{"formula": "hexagonal Be3Tc", "sg": "P63/mmc, hexagonal", "xc": "r²SCAN", "volume [Å³ per atom]": 10}
{"formula": "monoclinic Ge5S3Se5Sn3", "sg": "Pm, monoclinic", "case": "nanosheet, 1 layer", "xc": "rev-vdW-DF2", "cleavage energy [J/m²]": 0.5}
{"formula": "C40 CrSi2", "lab value": "bulk modulus = 172 GPa (single crystal)", "xc": "PBEsol", "bulk modulus [GPa]": 211}
{"formula": "B11 CuTi", "case": "at 4.5 GPa", "lab value": "CuTi (P4/nmm) at ambient pressure: volume = 14.22 Å³/atom (diffraction)", "xc": "PBE", "volume [Å³ per atom]": 14}
{"formula": "hexagonal C3Li", "sg": "P6/mmm, hexagonal", "xc": "r²SCAN", "energy of formation [eV per atom]": 0.0}
{"formula": "LiPt3Cd2", "sg": "P4/mmm", "xc": "HSE06, intrinsic part, bands filled at 300 K", "spin Hall conductivity in HSE06 [ħ/e S/cm]": 411, "spin Hall conductivity in HSE06 with the spin along its own flow [ħ/e S/cm]": 12}
{"formula": "trigonal CaSn3Sr5", "sg": "P3m1, trigonal", "xc": "r²SCAN", "volume [Å³ per atom]": 42}
{"formula": "YAs", "sg": "Fm-3m", "case": "on the lattice of YSb", "xc": "BLYP", "calculated band gap [eV]": 0.0}
{"formula": "GaP with 40% GaAs, doped with 10^19.9 cm⁻³ Be, grown at 600 °C with anion share 0.4", "xc": "r²SCAN", "log10 of the holes per cm³": 19.90, "log10 of the compensating charge per cm³": 16.59, "log10 of the solubility per cm³": 19.77, "supersaturation [eV]": 0.0487}
{"formula": "tetragonal MgO2Se2Sm2", "sg": "P42/nmc, tetragonal", "xc": "PBE", "density [g/cm³]": 5.89, "energy above competing phases [meV/atom]": 33}
{"formula": "orthorhombic CaPtSr4Tl2", "sg": "Fmmm, orthorhombic", "xc": "r²SCAN", "energy of formation [eV per atom]": -0.6}
{"formula": "CuSiO3", "sg": "Pnma", "xc": "r²SCAN", "density [g/cm³]": 4.51, "energy above competing phases [meV/atom]": 109, "cohesive energy [eV/atom]": 5.43}
{"formula": "SrSnP", "sg": "P4/nmm", "case": "(100) surface, 6.5 Å film", "xc": "PBEsol", "work function [eV]": 3.3}
{"formula": "hexagonal Bi2CTi2Tl", "sg": "P63/mmc, hexagonal", "xc": "r²SCAN", "volume [Å³ per atom]": 21}
{"formula": "PdNiGe2", "sg": "Pmn21", "xc": "LDA", "energy of formation [eV per atom]": -0.3}
{"formula": "hexagonal H3LuO3", "xc": "HSE06", "calculated band gap [eV]": 5.5}
{"formula": "cubic Mg3NiO4", "sg": "Pm-3m, cubic", "xc": "r²SCAN+U", "energy of formation [eV per atom]": -2.6}
{"formula": "hexagonal AgAsEu", "sg": "P63/mmc, hexagonal", "xc": "r²SCAN", "bulk modulus [GPa]": 59}
{"formula": "1T-PtSe2", "case": "nanosheet, 2 layers", "xc": "PBE+D3(BJ)", "cleavage energy [J/m²]": 0.7}
{"formula": "orthorhombic F5NaYb2", "sg": "Pbam, orthorhombic", "xc": "r²SCAN", "energy of formation [eV per atom]": -3.7}
{"formula": "trigonal Br6RhSnTl", "sg": "P3, trigonal", "xc": "vdW-DF-cx", "density [g/cm³]": 5.78, "energy above competing phases [meV/atom]": 32}
{"formula": "tetragonal CaP4Si2Sr", "sg": "I-4, tetragonal", "xc": "DD-r²SCANH with spin-orbit coupling", "calculated band gap [eV]": 2.2}
{"formula": "trigonal CN2Nb2Zr", "sg": "P3m1, trigonal", "xc": "PBEsol", "remark": "without LO-TO splitting", "top optical phonon [cm⁻¹]": 633}
{"formula": "monoclinic ILiO4", "sg": "P21/c, monoclinic", "xc": "rev-vdW-DF2", "volume [Å³ per atom]": 11}
{"formula": "orthorhombic CrS3Th", "sg": "Pnma, orthorhombic", "xc": "r²SCAN", "density [g/cm³]": 6.07, "energy above competing phases [meV/atom]": -8, "cohesive energy [eV/atom]": 5.41}
{"formula": "orthorhombic AsBiGaIn", "sg": "Pmm2, orthorhombic", "xc": "PBE", "density of states within about 0.4 eV of the Fermi level [states/eV per atom]": 0.104}
{"formula": "tetragonal LaNi2Si2", "sg": "I4/mmm, tetragonal", "lab value": "a = 4.112, c = 9.712 Å (polycrystal, Guinier powder X-ray diffraction)", "xc": "PBEsol", "lattice constant a [Å]": 4.075, "lattice constant c [Å]": 9.556, "density [g/cm³]": 6.539, "mean distance to the nearest neighbour [Å]": 2.487}
{"formula": "orthorhombic BaBr3Li", "sg": "Ama2, orthorhombic", "xc": "r²SCAN", "least principal strain coefficient in a field along the polar axis [pC/N]": -9.2, "largest coupling of a shear thickness vibration [%]": 8.8, "largest transverse coefficient e31,f of a clamped film [C/m²]": 0.31, "largest harvesting figure e31,f²/ε [GPa]": 1.1}
{"formula": "cubic O3SiSr", "sg": "Pm-3m, cubic", "lab value": "O3SiSr (monoclinic, C2/c): density = 3.65 g/cm³", "xc": "r²SCAN", "density [g/cm³]": 5.55, "energy above competing phases [meV/atom]": 278, "cohesive energy [eV/atom]": 5.99}
{"formula": "TaVO5", "sg": "P21/m", "case": "at 10 GPa", "xc": "r²SCANh", "calculated band gap [eV]": 2.7}
{"formula": "monoclinic BF5K2", "sg": "C2/c, monoclinic", "case": "no spin", "xc": "r²SCAN+rVV10", "energy of formation [eV per atom]": -3.1}
{"formula": "B2 RuZr", "xc": "PBE", "density of states within about 0.2 eV of the Fermi level [states/eV per atom]": 0.320, "mean Fermi velocity [10⁵ m/s]": 6.548}